Computed values

According to PET-OMAD-S+D3(BJ) (machine-learned potential), a two-dimensional crystal of InGaSSe in Cm (1-layer slab) has an energy of cleavage of 0.46 J m⁻².
According to r2SCAN, TiNb2B2 in P4/mbm has a crystallographic density D_x of 6.90 g cm⁻³, an energy relative to competing phases of -7 meV atom⁻¹, an atomisation energy per atom of 6.71 eV per atom and a density of states at the Fermi level of 0.64 per eV per atom.
According to LDA, magnesium germanium nitride (MgGeN2) in I-42d has a computed minimum vertical band gap of 2.642 eV. Experiment gives MgGeN2 (Pna21) a band gap of 4.28 eV (film, optical transmittance).
According to PBE, TaSiC2 in P3m1 has an electronic DOS in a window of about ±0.2 eV centered on the Fermi energy of 0.283 states/eV per atom.